Computed values

crystal	symmetry	system	theory	calculated electronic band gap [eV]	experiment
TlAgHgTe2	Pnma	-	G0W0 with spin-orbit coupling	0.71	-
VMoCl4F2	C2/m	-	r2SCAN+U	1.44	-
K2Se3	Cmc21	-	an optimally tuned hybrid with spin-orbit coupling	2.21	-
zinc-blende ZnS	F-43m	-3% biaxial strain parallel to (001)	HSE06	3.51	unstrained ZnS (sphalerite, F-43m): band gap 3.67 eV
Na4HgSb2	R-3m	-	HSE06	1.27	-
half-Heusler YPtSb	-	under 1 GPa pressure	HSE06@PBE	0.76	YPtSb (F-43m) at ambient pressure: band gap 0.16 eV (high-temperature resistivity)
MgWO4	C2/m	-	HSE06	4.49	MgWO4 (wolframite, monoclinic, P2/c): band gap 4.06 eV
InSb2Se4Br	C2/m	-	HSE06	1.60	band gap 1.35 eV (UV-vis diffuse reflectance)
CaSTe4	Cmcm	-	r2SCAN	0.00	-
TlAg3O3	R3m	-	r2SCAN	0.00	-
WS2	-	sheet, +4% biaxial strain in its plane	HSE06	1.51	-
Sr2WO5	Pna21	-	HSE06	4.49	band gap 4.0 eV (powder, UV-vis diffuse reflectance)